Compound & Space group & Case & Theory & Remark & Computed bandgap [eV] & measured \\
\hline
Ho4InSe2 & Cmcm & - & r²SCAN+rVV10 & 4f levels left out & 0.00 & - \\
Cu2Cr3TaS8 & R-3m & - & HSE06 & - & 0.51 & - \\
orthorhombic As1 Cu2 K4 Sb1 & Amm2 & - & mTASK & - & 2.17 & - \\
orthorhombic Fe3 Re5 & Cmmm & keeping the Mn₅Fe₃ lattice & LDA & - & 0.00 & - \\
orthorhombic aluminum hydride & Immm & - & HSE06+D3(BJ) & - & 3.24 & AlH3 (R-3c): optical gap 3.72 eV (powder, UV-vis diffuse reflectance absorption edge) \\
VO(S2O7)(SO4) & P-1 & - & HSE06 & - & 0.82 & - \\
monoclinic Br3 Cl3 N2 Y4 & Cm & - & HSE06 & - & 2.99 & - \\
monoclinic Ba2 Bi1 La1 O6 & C2/m & - & r2SCAN & - & 2.62 & band gap 1.6 eV (optical absorption) \\
orthorhombic B2 Ba1 O13 S3 & Pnma & - & r2SCAN & - & 7.23 & - \\
rhombohedral Po1 Sn1 & R3m & - & HSE06 & without spin-orbit coupling & 0.19 & - \\
cubic dicalcium germanide & - & - & HSE06 with spin-orbit coupling & - & 0.99 & - \\
triclinic Cs1 S3 Sn1 & P1̄ & - & HSE06 & - & 2.80 & band gap 2.44 eV (triclinic) \\